Values from experiment

[experimental] LuMnO3 (hexagonal YMnO3 type, P63cm, 30 atoms per cell): unit-cell volume = 360.7 Å³, or 12.02 Å³ per atom
[experimental] KLaS2 (R-3m, hexagonal axes, Z = 3, 300 K, diffraction): unit-cell volume = 345.5 Å³, or 28.79 Å³ per atom
[experimental] NpTe (NaCl type, Fm-3m, Z = 4, 298 K): unit-cell volume = 238.8 Å³, or 29.85 Å³ per atom
[experimental] C4H5O2 (P21/c, 44 atoms per cell, 293 K, diffraction): unit-cell volume = 412.9 Å³, or 9.38 Å³ per atom
[experimental] RaF2 (fluorite type, Fm-3m, 12 atoms per cell): unit-cell volume = 258.2 Å³, or 21.52 Å³ per atom
[experimental] C5H6O4NSBr (P21/c, 72 atoms per cell, 185 K, diffraction): unit-cell volume = 850.6 Å³, or 11.81 Å³ per atom
[experimental] RbAuI4O12 (C2, 36 atoms per cell, 293 K, diffraction): unit-cell volume = 588.2 Å³, or 16.34 Å³ per atom
[experimental] LaRhGe3 (body-centred tetragonal, non-centrosymmetric, I4mm, 10 atoms per cell, 300 K, powder XRD): unit-cell volume = 196.2 Å³, or 19.62 Å³ per atom